Simulation summary

* fcc Pd, at 8 GPa: EAM (force field) average volume per atom 14.2 Å3/atom; vs experiment: Pd (Fm-3m) at ambient pressure: volume 14.75 Å³/atom (diffraction)
* α-Zr₂N₂S, +2% biaxial strain in the (0001) plane: PBEsol average volume per atom 14.6 Å3/atom; vs experiment: unstrained Zr2N2S (P-3m1): volume 14.43 Å³/atom (diffraction)